Computed values

[Eliashberg theory (on r2SCAN's linear response, with PBEsol's spin-orbit correction)] rocksalt ThN: Sommerfeld coefficient γ in r2SCAN, with any correction for spin-orbit coupling = 4.42 mJ/(mol K²), superconducting temperature by anisotropic Eliashberg theory in r2SCAN, with any correction for spin-orbit coupling = 9.1 K, electron-phonon coupling λ = 0.80, superconducting temperature by isotropic Eliashberg theory = 8.3 K, spread of the superconducting gap over the Fermi surface in r2SCAN, with any correction for spin-orbit coupling = 35 %, London penetration depth without defects = 39 nm [measured: Sommerfeld coefficient = 3.1 mJ/(mol K²), superconducting temperature = 3.2 K]
[r2SCAN with the coupling to phonons] RuLaSi3 [I4mm]: Sommerfeld coefficient γ in r2SCAN, with any correction for spin-orbit coupling = 6.74 mJ/(mol K²) [measured: Sommerfeld coefficient = 6.5 mJ/(mol K²) (at a low temperature, by relaxation calorimetry, on a polycrystal)]